Calculated properties

| Formula | Space group | System | Theory | Remark | Result | measured |
|---|---|---|---|---|---|---|
| LaS2 | Pnma | at 600 K | r²SCAN | - | ω at 50% κ_ph accumulation 51 cm-1; ω at 90% κ_ph accumulation 132 cm-1 | - |
| Mg3N2O6Sn3 | R-3m | - | HSE | - | ΔE_f -1.67 eV atom⁻¹ | - |
| Ge2HgLi4Pt | P-4m2 | - | r²SCAN | - | calculated E_gap 0.00 eV | - |
| CuMoO3F2 | P21/m | at 300 K | r²SCAN | - | third- to second-order force ratio F_3/F_2 in percent at classical thermal displacements 15; percentage share of four-phonon interactions in the scattering of heat-conducting phonons 16; coherence contribution to lattice thermal conductivity in percent 19 | - |
| Bi2O7Sr2 | Imma | - | r²SCAN | without LO-TO splitting | highest optical phonon frequency at Γ 681 cm-1 | - |
| CuNiRuTa | Pmmm | - | MS0 | - | DOS near E_F (about ±0.2 eV) 0.266 states/eV per atom; mean carrier speed at the Fermi energy 3.679 10⁵ m/s | - |
| AlCu | P4/nmm | - | r²SCAN | - | optical absorption per unit volume of a small spherical particle in water between 400 and 700 nm 8.3 μm²/μm³; optical absorption per unit volume of a small spherical particle in water between 700 and 1350 nm 3.1 μm²/μm³ | - |
| InIrSe3 | C2/m | - | r²SCAN | - | n(In 5s) per atom summed over filled states 1.1; occupied In 5s band center relative to the valence band maximum -6.08 eV; n(In 5p) per atom summed over filled states 1.6; n(Ir 5d) per atom summed over filled states 7.7; occupied Ir 5d band center relative to the valence band maximum -2.84 eV; n(Se 4p) per atom summed over filled states 4.4 | - |
| Ce2RbSe6 | Immm | - | r²SCAN+rVV10 | - | mean net atomic charge of Rb from Bader analysis 0.82 e; mean net atomic charge of Ce from Bader analysis 1.83 e; mean net atomic charge of Se from Bader analysis -0.75 e | - |
| C14H30CoN2O16 | P-1 | - | r²SCAN+U+rVV10 | - | unsigned quadrupole coupling constant (QCC) of Co 114 MHz; highest NQR transition frequency for Co 23.8 MHz | - |
| Fe2Mo3NaO12 | P-1 | - | r²SCAN+U | - | ΔE_f -1.92 eV atom⁻¹ | - |
| Cr4CuMgSe8 | F-43m | - | r²SCAN | - | magnetic moment per atom 0.80 μB per atom | - |
| Cu5Ni6W | Cmmm | - | r²SCAN | - | mean atomic volume 11.3 Å3/atom | - |
| Co2GeHf | Cmcm | - | r²SCAN | - | electric field gradient V_zz at Co 4.22 ×10²¹ V/m²; Co-site field-gradient asymmetry parameter 0.04; unsigned quadrupole coupling constant (QCC) of Co 42.8 MHz; highest NQR transition frequency for Co 9.17 MHz; electric field gradient V_zz at Hf 14.3 ×10²¹ V/m²; Hf-site field-gradient asymmetry parameter 0.20 | - |
| Sr3Zr2O7 | I4/mmm | holes | HSE06 + SOC | - | thermopower at 900 K for a doping level of 1e+18 cm⁻³ 798 uV/K; thermopower at 900 K for a doping level of 1e+19 cm⁻³ 600 uV/K; thermopower at 900 K for a doping level of 1e+20 cm⁻³ 403 uV/K; thermopower at 900 K for a doping level of 1e+21 cm⁻³ 217 uV/K | - |
| ordered Mg0.8Zn0.2O | R3m | - | SevenNet-l3i5 (machine-learned potential) | - | mean atomic volume 12.3 Å3/atom | - |
| Au4In2La3 | C2/m | - | r²SCAN | - | elastic stiffness constant C46 -13.5 GPa | - |
| LiO2 | Immm | - | r²SCAN | - | free-carrier plasma frequency 3.4 eV; rms electron speed at E_F 0.35 ×10⁶ m/s; density of states at the Fermi level for both spins 0.33 per eV per atom; electron-phonon interaction constant λ_el-ph 0.61; transport EPC parameter 0.79; λ_tr-weighted median phonon energy 19 meV | - |
| Zr6SnSi2 | P4/ncc | - | r²SCAN | - | ΔE_f -0.69 eV atom⁻¹ | - |
| ordered Mg0.5Zn0.5O | Pmc21 | point defect Li_Zn | HSE | further charges may be stable | zero-phonon energy for electron capture at a centre of charge 0 3.12 eV; Franck–Condon relaxation energy on electron trapping by the 0 charge state 1.15 eV; mean phonon energy E_ph for capture of an electron by the 0 charge state 52 meV; lower bound on the Huang–Rhys factor S for electron capture in charge state 0 22.0; classical electron capture barrier ΔE_b (initial charge 0) 0.85 eV; emission peak energy for radiative electron capture in charge state 0 1.97 eV | - |
| Sr2PdAg | P21/m | - | r²SCAN | - | elastic stiffness constant C44 22.8 GPa; elastic stiffness constant C55 16.5 GPa; elastic stiffness constant C66 23.8 GPa; elastic stiffness constant C15 -0.9 GPa; elastic stiffness constant C25 -0.3 GPa; elastic stiffness constant C35 0.7 GPa | - |
| SrAgZnF6 | C2/c | - | r²SCAN | - | G 19.6 GPa; elastic modulus 53.2 GPa; transverse contraction ratio 0.36; theoretical density 4.51 g/cm^3; bulk modulus 60.8 GPa; universal elastic anisotropy index 1.7 | - |
| AuGaPSr2 | P21/m | - | r²SCAN+rVV10 | - | ρλ product along the least favorable axis 97.3 ×10⁻¹⁶ Ω m² | - |
| AuS6Ta2 | C2/m | - | r²SCAN+rVV10 | - | imaginary part of the interband dielectric function at 3 eV 7.7; imaginary part of the interband dielectric function at 5 eV 9.2 | - |
| B2MgO4 | P21/c | - | r²SCAN | - | theoretical density 3.29 g/cm^3; energy above the lowest-energy combination of other phases 37 meV atom⁻¹; cohesive energy 6.36 eV atom⁻¹ | - |
| EuO4SrTi | I4mm | - | r²SCAN | - | effective mass of electrons 2.70 m_e | - |
| FeOCl-type INTi | - | holes | HSE06 + SOC | - | largest ratio of power factor to scattering time at 300 K with a thermopower of at least 100 μV/K in magnitude 3.6 ×10¹⁰ W/(m K² s); largest ratio of power factor to scattering time at 600 K with a thermopower of at least 100 μV/K in magnitude 45 ×10¹⁰ W/(m K² s) | - |
| AuCl3 | P21/c | - | r²SCAN+rVV10 | - | calculated E_gap 1.40 eV | - |
| Nb2CoB2 | P4/mbm | - | r²SCAN | - | ΔE_f -0.66 eV atom⁻¹ | - |
| ZrSi | Cmmm | - | GGA-PBEsol | - | mean atomic volume 17.5 Å3/atom | ZrSi (Cmcm): volume 17.49 Å³/atom (diffraction) |
| glassy Ga2O3 | - | point defect Hf_Ga, mean over sites | HSE | this method failed its lab check; a learned potential made the glass; the carrier often lies away from the defect; often metastable | (1+/1−) level relative to the valence band maximum 3.85 eV; (1+/1−) level's depth below the conduction band minimum -0.11 eV | - |
| double perovskite InO6Sr2Ta | - | point defect Li_Sr | r²SCAN with HSE06 band edges | - | zero-phonon energy for electron capture at a centre of charge 0 4.90 eV; Franck–Condon relaxation energy on electron trapping by the 0 charge state 1.17 eV; mean phonon energy E_ph for capture of an electron by the 0 charge state 47 meV; lower bound on the Huang–Rhys factor S for electron capture in charge state 0 24.7; classical electron capture barrier ΔE_b (initial charge 0) 2.97 eV; emission peak energy for radiative electron capture in charge state 0 3.73 eV | - |